## In2Ag2GeSe6 (Cc, 44 atoms per cell, diffraction)
Measured results
conventional cell volume: 1133 Å³